1. Mg$_{2}$BaP$_{2}$ [P$\bar{3}$m1]: DFT-PBEsol lowest zone-center optical phonon frequency (negative if imaginary) 105.7 1/cm, lattice thermal conductivity at 300 K, averaged over x, y and z 5.943 W/m·K, lattice thermal conductivity perpendicular to the c axis at 300 K 6.411 W/m·K, κ$_{L}$,c(300 K) 5.007 W/m·K, average lattice thermal conductivity of the isotopically pure crystal at 300 K 6.021 W/m·K
2. ScIn3N4 [P3m1]: DFT-PBEsol lowest zone-center optical phonon frequency (negative if imaginary) 65.38 1/cm, lattice thermal conductivity at 300 K, averaged over x, y and z 55.62 W/m·K, lattice thermal conductivity perpendicular to the c axis at 300 K 66.65 W/m·K, κ$_{L}$,c(300 K) 33.54 W/m·K, average lattice thermal conductivity of the isotopically pure crystal at 300 K 55.93 W/m·K
3. GeCoSi [F$\bar{4}$3m]: DFT-PBEsol lowest zone-center optical phonon frequency (negative if imaginary) 240.1 1/cm
4. Al$_{2}$CuTi [P4/mmm]: DFT (r2SCAN) lowest zone-center optical phonon frequency (negative if imaginary) 166.0 1/cm
5. GaScN$_{2}$ [R3m]: DFT-PBEsol lowest zone-center optical phonon frequency (negative if imaginary) 124.1 1/cm, lattice thermal conductivity at 300 K, averaged over x, y and z 52.22 W/m·K, lattice thermal conductivity perpendicular to the c axis at 300 K 60.66 W/m·K, κ$_{L}$,c(300 K) 35.33 W/m·K, average lattice thermal conductivity of the isotopically pure crystal at 300 K 54.08 W/m·K
6. Pb$_{3}$S$_{2}$Se [C2/m]: PET-MAD-S 1.6 (machine-learned potential) lowest zone-center optical phonon frequency (negative if imaginary) 22.87 1/cm
7. Al$_{4}$PN$_{3}$ [R3m]: DFT-PBEsol lowest zone-center optical phonon frequency (negative if imaginary) 95.32 1/cm
8. Al$_{2}$ScYN$_{4}$ [R$\bar{3}$m]: PET-MAD-S 1.6 (machine-learned potential) lowest zone-center optical phonon frequency (negative if imaginary) 120.4 1/cm
9. L10 CuNi [P4/mmm], -2.4% biaxial strain in (001), no Poisson relaxation: DFT-PBEsol lowest zone-center optical phonon frequency (negative if imaginary) 211.4 1/cm
10. AlCuAg$_{2}$ [I$\bar{4}$m2]: PET-MAD-S 1.6 (machine-learned potential) lowest zone-center optical phonon frequency (negative if imaginary) 105.8 1/cm
11. hcp Ag [P63/mmc]: DFT-PBE lowest zone-center optical phonon frequency (negative if imaginary) 61.75 1/cm
12. SnSi2GeO8 [C2]: PET-OMat-S (machine-learned potential) lowest zone-center optical phonon frequency (negative if imaginary) 74.57 1/cm
13. CaMgGe2O6 [R-3]: DFT-PBEsol lowest zone-center optical phonon frequency (negative if imaginary) 152.0 1/cm, relative permittivity ε$_{r}$ (electronic contribution, averaged over directions) 3.267, mean coefficient of linear thermal expansion at T = 300 K 7.729 ×10⁻⁶ K⁻¹, α$_{⊥c}$(300 K) 7.260 ×10⁻⁶ K⁻¹, linear thermal expansion coefficient parallel to the c axis at 300 K 8.668 ×10⁻⁶ K⁻¹, Grüneisen parameter at 300 K 1.010
14. Si$_{7}$C$_{4}$Ge$_{3}$ [Imm2]: MACE-MPA-0 (machine-learned potential) lowest zone-center optical phonon frequency (negative if imaginary) 71.29 1/cm
15. L12 InAg$_{3}$, (001) in-plane biaxial strain of -1%: DFT-PBEsol (remark: doubtful: the k-mesh, or the interpolation on it, may be too coarse) lowest zone-center optical phonon frequency (negative if imaginary) 91.75 1/cm, e-ph resistivity at 300 K (I ∥ ab) 5.304 μΩ-cm, phonon-induced electrical resistivity in the c direction at 300 K 5.125 μΩ-cm, total EPC strength λ 0.312, electron mean free path (EMFP) at 300 K 18.20 nm
16. B2AsSb [P-4m2]: PBE+D4 lowest zone-center optical phonon frequency (negative if imaginary) 153.9 1/cm
17. BiAgS$_{2}$ [R$\bar{3}$m]: DFT-PBEsol lowest zone-center optical phonon frequency (negative if imaginary) 69.53 1/cm
18. ZnO, -2% uniaxial strain parallel to [0001]: DFT-PBEsol lowest zone-center optical phonon frequency (negative if imaginary) 93.22 1/cm, lattice thermal conductivity at 300 K, averaged over x, y and z 46.80 W/m·K, lattice thermal conductivity perpendicular to the c axis at 300 K 44.80 W/m·K, κ$_{L}$,c(300 K) 50.81 W/m·K, average lattice thermal conductivity of the isotopically pure crystal at 300 K 52.07 W/m·K; vs expt.: unstrained ZnO (P63mc): thermal conductivity = 60 W/(m K) (ceramic, 298 K, 0.5% porosity), thermal conductivity = 42 W/(m K) (in the basal plane, 295 K, time-domain thermoreflectance), thermal conductivity = 54 W/(m K) (single crystal, along c, 300 K)
19. CdTe, (001) in-plane biaxial strain of +1%: DFT (LDA) lowest zone-center optical phonon frequency (negative if imaginary) 145.5 1/cm
20. AlGa$_{2}$Sb$_{3}$ [I$\bar{4}$m2]: DFT-PBEsol lowest zone-center optical phonon frequency (negative if imaginary) 48.31 1/cm, lattice thermal conductivity at 300 K, averaged over x, y and z 28.02 W/m·K, lattice thermal conductivity perpendicular to the c axis at 300 K 31.02 W/m·K, average lattice thermal conductivity of the isotopically pure crystal at 300 K 28.67 W/m·K
21. AgMo$_{3}$ [Pm$\bar{3}$m]: DFT-PBEsol lowest zone-center optical phonon frequency (negative if imaginary) 155.9 1/cm, total EPC strength λ 0.500, electron mean free path (EMFP) at 300 K 6.900 nm
22. BV2 [P-3m1]: DFT-PBE lowest zone-center optical phonon frequency (negative if imaginary) 232.1 1/cm
23. cubic CoGe, at 2 GPa: DFT (r2SCAN) lowest zone-center optical phonon frequency (negative if imaginary) 147.0 1/cm
24. Pt2GeSi [P4/mmm]: DFT (r2SCAN) lowest zone-center optical phonon frequency (negative if imaginary) -68.24 1/cm
25. Cu$_{2}$SnSb [P$\bar{6}$m2]: DFT-PBEsol lowest zone-center optical phonon frequency (negative if imaginary) 102.7 1/cm, e-ph resistivity at 300 K (I ∥ ab) 8.040 μΩ-cm, phonon-induced electrical resistivity in the c direction at 300 K 11.17 μΩ-cm, total EPC strength λ 0.396, electron mean free path (EMFP) at 300 K 11.82 nm
26. perovskite MgKF$_{3}$, at 3 GPa: DFT-PBEsol lowest zone-center optical phonon frequency (negative if imaginary) 162.3 1/cm, lattice thermal conductivity at 300 K, averaged over x, y and z 7.428 W/m·K, average lattice thermal conductivity of the isotopically pure crystal at 300 K 7.502 W/m·K; vs expt.: MgKF3 (Pm-3m) at ambient pressure: thermal conductivity = 10 W/(m K) (295 K)
27. Cu3Au-type Cu$_{3}$Pt, -1.2% uniaxial strain parallel to [001]: DFT-PBEsol lowest zone-center optical phonon frequency (negative if imaginary) 141.2 1/cm
28. AlCu$_{2}$Ag [P$\bar{6}$m2]: DFT-PBEsol lowest zone-center optical phonon frequency (negative if imaginary) 122.8 1/cm
29. V$_{3}$S$_{2}$ [R32]: DFT-PBEsol lowest zone-center optical phonon frequency (negative if imaginary) 175.8 1/cm
30. Al$_{2}$Ta$_{3}$TiC$_{2}$ [P3m1]: DFT (r2SCAN) lowest zone-center optical phonon frequency (negative if imaginary) 69.91 1/cm
31. Nb$_{3}$W [P4/mmm]: DFT-PBEsol lowest zone-center optical phonon frequency (negative if imaginary) 109.8 1/cm, e-ph resistivity at 300 K (I ∥ ab) 10.71 μΩ-cm, phonon-induced electrical resistivity in the c direction at 300 K 10.99 μΩ-cm, total EPC strength λ 0.746, electron mean free path (EMFP) at 300 K 5.614 nm
32. WMoSe4 [P-6m2], +1.2% biaxial strain in the (0001) plane: GFN1-xTB (tight binding) lowest zone-center optical phonon frequency (negative if imaginary) 19.26 1/cm